formula, symmetry, theory, volume [Å³/atom], lab value
Na4CuO3, Cc, r²SCAN, 14, -
Ga, #12, r²SCAN, 18, "Ga (Cmcm): volume 18.63 Å³/atom (220 K, diffraction)"